beta-In2S3 (start: r²SCAN) was studied in GW (G0W0@r2SCAN), where its calculated band gap equals 2.07 eV. Experiment gives it a band gap of 2.0 eV (β).

Within HSE, MnCrNbO6 in P4_2nm is found to have a calculated band gap of 2.46 eV.

Within HSE, Sc2In2GaN5 in R-3m is found to have a calculated band gap of 2.81 eV.

Within MGGAC, a sheet of Mo2S2SeTe (+2.4% biaxial strain in its plane) is found to have a calculated band gap of 1.11 eV.

Within G0W0 with spin-orbit coupling, ordered InTe0.5Se0.5 in P-3m1 is found to have a calculated band gap of 1.08 eV.

CoAgAl6 in R-3 was studied in r²SCAN, where its calculated band gap equals 0.00 eV.

Gd5O4(TeO3)2Br3 in C2/m was studied in r²SCAN, where its calculated band gap equals 3.79 eV.

HfSeTe in I212121 was studied in HSE, where its calculated band gap equals 1.97 eV.

NO2 in P-1 (at 3 GPa) was studied in HSE06+D3, where its calculated band gap equals 3.98 eV.

Within MVS, wolframite-type FeWO4 (+2.25% biaxial strain in the (001) plane, other dimensions held) is found to have a calculated band gap of 0.00 eV.

BaP3 in C2/m was studied in HSE, where its calculated band gap equals 0.43 eV.

Within HSE, C12H7FO3 in P-1 is found to have a calculated band gap of 3.44 eV.

RbK2VF5 in Immm was studied in HSE, where its calculated band gap equals 2.84 eV.

Na2In2Bi2Sb5As in Pmn2_1 was studied in HSE, where its calculated band gap equals 0.68 eV.

Cs2Sn2Br5I in Amm2 was studied in HSE, where its calculated band gap equals 1.35 eV. Measurements on Cs2Sn2Br5I (alloy, Pm-3m) find a band gap of 1.71 eV (diffuse reflectance).

W2TiTe6 in P-6m2 was studied in MS1, where its calculated band gap equals 0.00 eV.

Within r2SCANh, 2H delafossite AgAlO2 is found to have a calculated band gap of 2.71 eV. When AgAlO2 (β, cristobalite type) is measured, the band gap is 2.83 eV.

Within HSE, LiSrNpO5 in C2/c is found to have a calculated band gap of 3.06 eV.

Ge2BiSbTe5 in Cm was studied in r²SCAN (remark: doubtful: the gap is so narrow that the bands may be crossed or inverted), where its calculated band gap equals 0.05 eV.

Within AM05, Zr2CoSi2 in C2/m (-3% uniaxial strain along [100]) is found to have a calculated band gap of 0.00 eV.

PSiF7 in P-1 was studied in HSE, where its calculated band gap equals 5.10 eV.

Within HSE, Rb2PuBr6 in P4/mnc is found to have a calculated band gap of 2.19 eV.

Pd3Ni3Ag2AuSn6 in R3 was studied in GGA-PBEsol, where its calculated band gap equals 0.00 eV.

PdAu8In2 in C2/m was studied in HSE, where its calculated band gap equals 0.00 eV.

Within rMS-RPBEl, Mo2Co in I4/mcm is found to have a calculated band gap of 0.00 eV.

Within GW (G0W0@r2SCAN), Cs2CaH4 in I4/mmm is found to have a calculated band gap of 5.60 eV.

Pt3BBi in C2/m was studied in HSE, where its calculated band gap equals 0.00 eV.

Within HSE, Au4BiSb3 in Pm-3m is found to have a calculated band gap of 0.00 eV.

Within r2SCAN+rVV10, SiC in P-6m2 (-1% uniaxial strain along [0001]) is found to have a calculated band gap of 2.03 eV. As measured, unstrained SiC (6H, P63mc) has a band gap of 3.03 eV (0 K, indirect).

Cd4MgHgSe4Te2 in Pmm2 (1 + 1 superlattice) was studied in MS2, where its calculated band gap equals 0.58 eV.

Within r²SCAN, V2MoFe in Fm-3m is found to have a calculated band gap of 0.00 eV.

Within HSE, Mg2SnS4 in I-42m (+3.6% biaxial strain in the (100) plane) is found to have a calculated band gap of 3.53 eV. In experiments on unstrained Mg2SnS4 (orthorhombic, Pnma), the band gap is 2.05 eV (approximate).